Simulation summary

ScMgZr₂C (space group P4/mmm) was studied in r²SCAN, where its field gradient Vzz (Sc) equals -8.31 ×10²¹ V/m², its field gradient's asymmetry (Sc) equals 0.00, its quadrupole coupling size (Sc) equals 44.2 MHz, its highest NQR line (Sc) equals 9.47 MHz, its field gradient Vzz (Mg) equals -0.04 ×10²¹ V/m² and its field gradient's asymmetry (Mg) equals 0.00.
AgAuF₅ (space group C2/c) was studied in r²SCAN+rVV10, where its magnetic moment equals 0.00 μB/atom.
TlBi₄F₁₃ (space group I4̄) was studied in r²SCAN, where its mean Bader charge (Tl) equals 0.92 e, its mean Bader charge (Bi) equals 2.27 e and its mean Bader charge (F) equals -0.77 e.
Cd0.0625Mg0.9375Se/ZnSe0.375Te0.625 on InP(001) was studied in HSE06 with spin–orbit coupling, where its electron barrier from the first layer into the second equals 0.011 eV, its hole barrier from the first layer into the second equals -1.477 eV, its calculated first layer's gap equals 3.323 eV and its calculated second layer's gap equals 1.857 eV.
Within r²SCAN, Fe₃Co₄Ge₂ (space group P3̄m1) is found to have a mean phonon frequency (Fe) of 221 cm-1, a mean phonon frequency (Co) of 212 cm-1 and a mean phonon frequency (Ge) of 189 cm-1.
N on S's site in AuAsS (space group Pca21) (in the growth that favours it most) was studied in r²SCAN+rVV10 with HSE06 band edges, where its formation energy with Fermi level in mid gap equals 3.08 eV.
AlAsBr6 (space group C2/m) was studied in r²SCAN+rVV10 shifted to the HSE06 gap, where its onset of direct absorption at 1 per μm equals 3.45 eV, its calculated onset above band gap equals 0.03 eV, its onset of direct absorption at 10 per μm equals 3.65 eV, its direct absorption at 589 nm equals 0.00 per μm and its efficiency of an ideal solar cell 0.5 μm thick by direct absorption equals 1.5 %.
GaNbO₂ (space group P6₃/mmc) was studied in r²SCAN, where its volume equals 12.2 Å³/atom.
C11H10AuCl4N (space group P-1) was studied in r²SCAN+rVV10, where its electrons per atom (filled shells, C 2p) equals 2.9, its band centre from the valence band top (filled shells, C 2p) equals -4.77 eV, its electrons per atom (filled shells, Cl 3p) equals 5.4 and its band centre from the valence band top (filled shells, Cl 3p) equals -2.15 eV.
Within r²SCAN+rVV10, C4H8I2N4Zn (space group P21/c) is found to have a formation energy of -0.19 eV/atom.
Within r²SCAN, Ta36InSi17C18 (space group P-6m2) is found to have a density of 12.26 g/cm³, an energy above competing phases of 112 meV/atom, a cohesive energy of 7.54 eV/atom and a states at Fermi level of 0.28 per eV per atom.
The (010) surface of orthorhombic CaSnO₃ (terminated by CaO over O, from the bulk band edges) was studied in HSE06, where its surface ionization energy equals 5.95 eV. In the lab, CaSnO3 (Pnma) shows a surface ionisation energy of 8.305 eV (film, 12 nm, in situ UPS).
Within MACE-MPA-0 (machine-learned potential), Mg₄CuSe₅ (space group Immm) (remark: without LO-TO splitting) is found to have a highest zone-center phonon of 255 cm-1.
Within r²SCAN shifted to the HSE06 gap, Sr₂SmPaO₆ (space group P2₁/c) (remark: 4f levels left out) is found to have an onset of direct absorption at 1 per μm of 5.70 eV, a calculated onset above band gap of 0.28 eV, an onset of direct absorption at 10 per μm of 6.39 eV, a direct absorption at 589 nm of 0.00 per μm and an efficiency of an ideal solar cell 0.5 μm thick by direct absorption of 0.0 %.
Fr₃RaPt₂PbSb₃ (space group Pm) was studied in r²SCAN+rVV10, where its formation energy equals -0.60 eV/atom.
Within r²SCAN, the (110) surface of CuZn₂AlS₄ (space group I4̄2m) (terminated by CuAlS₂ over Zn₂S₂, from the bulk band edges) is found to have a surface electron affinity of 3.41 eV.